Calculated properties

Crystal & Symmetry & Case & measured & Functional & Remark & Maximum zone-center phonon frequency (no LO-TO splitting) [cm-1] \\
\hline
GdYScSbO$_7$ & Imma & - & - & r2SCAN meta-GGA & without LO-TO splitting & 804 \\
WNi$_3$ & P6$_3$/mmc & - & - & HISS & without LO-TO splitting & 293 \\
BaSiSe$_3$ & C2/m & - & - & r2SCAN+rVV10 & without LO-TO splitting & 472 \\
InGa$_2$AsSb$_2$ & P3m1 & ε$_{biax}$ = -3% in the (10$\bar{1}$0) plane & - & r2SCAN meta-GGA & without LO-TO splitting & 232 \\
BaIn$_2$O$_4$ & Pnma & - & - & r2SCAN meta-GGA & without LO-TO splitting & 554 \\
ε-FeSi & P213 & - & highest zone-centre phonon = 436 cm⁻¹ (cubic B20, Raman scattering) & LAK & without LO-TO splitting & 437 \\
RbLi₂F₃ & I4/mmm & - & - & r2SCAN meta-GGA & without LO-TO splitting & 475 \\
Mg2GeSe4 & I-42m & - & - & r2SCAN+rVV10 & without LO-TO splitting & 293 \\